Computed values

r2SCAN+rVV10 with HSE06 band edges predicts that a N-for-Se substitution (N_Se) in Na3SiSe4 (P21/c) (4e site at (0.48, 0.15, 0.22), most favorable growth conditions for the defect) has a formation energy in the +1 charge state with the Fermi level at the valence band maximum of 2.58 eV, a formation energy in the 0 charge state with the Fermi level at the valence band maximum of 2.77 eV and a formation energy in the -1 charge state with the Fermi level at the valence band maximum of 4.11 eV.

r2SCAN predicts that PdIrO4 (P2/m) has a largest local spin moment inside an integration sphere of 0.42 Bohr magnetons.

r2SCAN gives PtAu3 (R-3m) an ε2 at 3 eV excluding the intraband (Drude) term of 8.6 and an ε2 at 5 eV excluding the intraband (Drude) term of 5.5.

r2SCAN with HSE06 band edges gives a Ti self-interstitial (Ti_i) in Ca2Ti3O8 (C2/m) (remark: further charges may be stable) a no. of unpaired e⁻ (charge +4) of 0.00 and a no. of unpaired e⁻ (charge +3) of 1.

r2SCAN gives CaPa2MoO8 (Cmmm) a formation energy relative to the convex hull of 175 meV/atom, a cohesive energy Ec of 6.86 eV per atom, a mass density of 7.04 g/cm3 and a formation energy with SOC of -3.282 eV per atom.

LAK predicts that Ru3Co2Al5 (R-3m) has an E_form of -0.64 eV per atom.

HSE06+D3(BJ) predicts that a sheet of Pt5Se7Te3 (Cm) (1 layer) has a computed smallest valence-to-conduction band gap at the same k-point of 1.487 eV.

r2SCAN+rVV10 predicts that KTlTe5 (Cm) has a R(450 nm) of 50 %, a R(550 nm) of 48 %, a R(633 nm) of 49 % and a R(650 nm) of 50 %.

r2SCAN gives Sc3Zn4Ge4 (C2/m) a density of states at the Fermi energy of 0.29 per eV per atom.

r2SCAN+rVV10 gives BeCdSn2As4 (I-4) an rms displacement of As along c at 298 K of 0.096 Å and an rms displacement of As perpendicular to c at 298 K of 0.098 Å.

SevenNet-0 (machine-learned potential) predicts that CdBe5S4Te2 (P3m1) has a bulk elastic modulus of 62 GPa.

r2SCAN+rVV10 with HSE06 band edges predicts that a Fe-for-Ga substitution (Fe_Ga) in Sr2GaAlSe5 (Cmc21) has an E_ZPL (hole capture, initial charge -1) of 1.44 eV, an E_rel (h⁺ capture at q = -1) of 0.37 eV, an average phonon energy for hole capture in charge state -1 of 23 meV, a lower limit on the Huang–Rhys factor for hole capture by a center of charge -1 of 16.0, a classical barrier for nonradiative hole capture in charge state -1 of 0.78 eV and an emission maximum assuming radiative hole capture by a center of charge -1 of 1.07 eV.

r2SCAN gives MgRhPdZn (F-43m) a density of states at the Fermi energy of 0.29 per eV per atom.

WC predicts that Fe2NiZnP (P4/mmm) (remark: not the ground state; doubtful: it includes the strain energy of another functional's geometry) has an E_form of 0.25 eV per atom.

r2SCAN shifted to the HSE06 gap predicts that HfTiPd2Sn2 (Pm) has a n(589 nm) at 28° from c of 5.19, a 589 nm refractive index along an indicatrix axis inclined at 47° to a of 5.23 and a refractive index along the b axis at 589 nm of 5.36.

r2SCAN gives FePt2Zn (Pmmm) a dNN(Fe–Pt) of 2.67 Å and a dNN(Pt–Zn) of 2.68 Å.

r2SCAN gives X2-Y2SiO5 (C2/c) a static dielectric constant ε0 of 11.0. Experimentally, Y2SiO5 (C2/c) has a static permittivity of 10.39 (monoclinic, single crystal, along b, 296 K, multi-mode whispering gallery microwave resonator).

r2SCAN gives BaIn2Ir4Sn4 (I-42m) a cell volume per atom of 22.2 Å3/atom.

r2SCAN predicts that La4IrPtAg2 (P2/m) has a 44 component of the elastic stiffness tensor in Voigt notation of 26.7 GPa, a 55 component of the elastic stiffness tensor in Voigt notation of 26.5 GPa, a 66 component of the elastic stiffness tensor in Voigt notation of 22.6 GPa, a 15 component of the elastic stiffness tensor in Voigt notation of -10.5 GPa, a 25 component of the elastic stiffness tensor in Voigt notation of 10.4 GPa and a 35 component of the elastic stiffness tensor in Voigt notation of -0.3 GPa.

r2SCAN predicts that BiCu2O2(AsO4) (Pnma) (evaluated at temperature T = 600 K) has a median velocity of phonons carrying heat along the worst-conducting direction of 1.5 km/s and a median lifetime of heat-carrying phonons along the direction of lowest thermal conductivity of 5.0 ps.

optB88-vdW gives rhombohedral BiFeO3 (R3c) an elastic stiffness coefficient c33 of 142 GPa, an elastic stiffness coefficient c44 of 35.5 GPa and an elastic stiffness coefficient c66 of 44.8 GPa. When BiFeO3 (R3c) is measured, the C44 is 40 GPa (by acoustic pump-probe spectroscopy, on a single crystal).

r2SCAN gives Ti6ON2 (P-31m) a real part of the dielectric function at 633 nm of 3.8 and an imaginary part of the dielectric function at 633 nm of 21.

r2SCAN+rVV10 predicts that CsRbSn2Sb2 (P3m1) has a hole effective mass in the ab plane of 0.75 m_0 and a m*h,∥c of 0.14 m_0.

TASK gives C24H16 (P21) (P = 8 GPa) a hole conductivity effective mass (directional harmonic mean) of 1.083 m_0.